First-principles data

CsNaAl2Cl8 (cesium sodium aluminum chloride) (R-3, #148)
functional: r2SCAN + spin-orbit coupling
energy separation of the spin-split valence bands: 0.00 meV
valence-band spin-splitting coefficient α: 0.00 eV Å
spin splitting of the conduction band: 0.00 meV
spin-splitting strength α in the conduction band: 0.00 eV Å

SrCaY4S8 (strontium calcium yttrium sulfide) (R3m, #160)
functional: r2SCAN+rVV10
root-mean-square displacement of strontium along the c axis at 298 K: 0.099 Å
Sr RMS displacement ⊥ c at 298 K: 0.127 Å
root-mean-square displacement of calcium along the c axis at 298 K: 0.115 Å
Ca RMS displacement ⊥ c at 298 K: 0.113 Å
root-mean-square displacement of yttrium along the c axis at 298 K: 0.111 Å
Y RMS displacement ⊥ c at 298 K: 0.102 Å

RuVO4 (P21)
functional: DFT-r2SCAN
crystal density: 5.96 g/cm^3
signed distance to the hull of all other phases (positive above): 6 meV atom⁻¹
E_coh: 5.65 eV/atom
total DOS at the Fermi energy: 0.19 per eV per atom

HfZr2Cu4Si4 (hafnium zirconium copper silicide) (Immm, #71)
functional: DFT-r2SCAN
closest Cu–Si contact distance: 2.33 Å
closest Hf–Si contact distance: 2.77 Å
closest Zr–Si contact distance: 2.83 Å

Mn5SiC (Cmcm, #63)
functional: DFT-r2SCAN
net magnetization: 0.8 Bohr magnetons per atom
measured: Mn5SiC (Cmc21): net moment = 0.3 μB/atom (at 3 K, by magnetisation measurements, on a powder)

Pd3Pt3Al2 intermetallic (Pmmm, #47)
functional: DFT-r2SCAN
Pd 4d projected DOS at the Fermi level (states/eV per Pd atom): 0.88
Pt 5d projected DOS at the Fermi level (states/eV per Pt atom): 0.88
Al 3p projected DOS at the Fermi level (states/eV per Al atom): 0.11

Cs2MnTiSe4 (cesium manganese titanium selenide) (Fddd, #70), calculated at 300 K
functional: r2SCAN+rVV10
phonon frequency at 50% of cumulative κ_lat (grain size 100 nm): 39 cm^-1
phonon frequency at 90% of cumulative κ_lat (grain size 100 nm): 137 cm^-1

C4H8CuN2O4 (P21/c), at 4 GPa
functional: MVS
highest spin moment of any atom: 0.610 Bohr magnetons

kesterite copper zinc tin sulfide
functional: DFT-r2SCAN
hole polaron coupling constant α: 0.36
Fröhlich α for electrons: 0.16

V5Pd intermetallic (Cmmm, #65), -2.25% axial strain along [001] at fixed cross-section
functional: MEAM (force field)
remark: doubtful: it relaxed to a cell whose proportions differ from the given one's by over 8%
lowest zone-center optical phonon frequency (negative if imaginary): 140.7 cm^-1

BaCaTi2O6 (Amm2)
functional: DFT-r2SCAN
energy above hull (E_hull): 31 meV atom⁻¹
E_coh: 6.45 eV/atom
crystal density: 4.82 g/cm^3

C4H6N2Te2Pb (Pmmn, #59), at 1 GPa
functional: rVV10
mean atomic volume: 16 Å3/atom